{"formula": "cubic CMn3Nb3", "sg": "No. 227", "case": "NM calculation", "xc": "r2SCAN", "mean atomic volume [Å3/atom]": 13.1}
{"formula": "KEuPSe4", "sg": "P21/m", "xc": "r2SCAN+rVV10", "mean atomic volume [Å3/atom]": 28.4, "measured": "volume = 29.30 Å³/atom (173 K, diffraction)"}
{"formula": "tetragonal Li2NaO4Ta", "sg": "No. 121", "xc": "r2SCAN", "mean atomic volume [Å3/atom]": 11.9}
{"formula": "tetragonal Cl4Cs2F2Mn", "sg": "No. 139", "xc": "HSE06", "mean atomic volume [Å3/atom]": 29.2}
{"formula": "rhombohedral CdGa4NiO8", "sg": "No. 160", "xc": "r2SCAN+U", "mean atomic volume [Å3/atom]": 10.8}
{"formula": "tetragonal CaGePt3", "sg": "No. 99", "xc": "r2SCAN", "mean atomic volume [Å3/atom]": 18.5}
{"formula": "triclinic Pt8S7Se", "sg": "No. 1", "case": "+0.8% [010] uniaxial strain", "xc": "GFN1-xTB (tight binding)", "mean atomic volume [Å3/atom]": 18.0}
{"formula": "Pb2HgSnSe4", "sg": "R-3m", "xc": "PBEsol", "mean atomic volume [Å3/atom]": 26.4}
{"formula": "Au3N", "sg": "Pm-3m", "xc": "r2SCAN", "mean atomic volume [Å3/atom]": 19.6}
{"formula": "orthorhombic AuK2O2Rb3Te", "sg": "No. 25", "xc": "MACE-MPA-0 (machine-learned potential)", "mean atomic volume [Å3/atom]": 32.9}
{"formula": "tetragonal USb2 (uranium diantimonide)", "sg": "No. 129", "case": "+0.5% [100] uniaxial strain", "xc": "PBEsol", "mean atomic volume [Å3/atom]": 25.6, "measured": "unstrained USb2 (P4/nmm): volume = 26.59 Å³/atom (diffraction)"}
{"formula": "trigonal Mo2C (dimolybdenum carbide)", "sg": "No. 164", "xc": "BEEF-vdW", "mean atomic volume [Å3/atom]": 12.6}
{"formula": "orthorhombic AgLaPbSeTe2", "sg": "No. 63", "xc": "PBEsol", "mean atomic volume [Å3/atom]": 28.8}
{"formula": "chalcopyrite cadmium silicon arsenide", "xc": "rev-vdW-DF2", "mean atomic volume [Å3/atom]": 24.2}
{"formula": "monoclinic CaS6Sr5", "sg": "No. 12", "xc": "r2SCAN+rVV10", "mean atomic volume [Å3/atom]": 26.5}
{"formula": "trigonal In2Pb7", "sg": "No. 162", "xc": "r2SCAN", "mean atomic volume [Å3/atom]": 30.3}